First-principles data

formula & functional & T_Debye [K] & expt. \\
\hline
Th3P4-type La₃Te₄ & PBE0 & 171 & Debye temperature = 205 K (calorimetric, low-temperature heat capacity) \\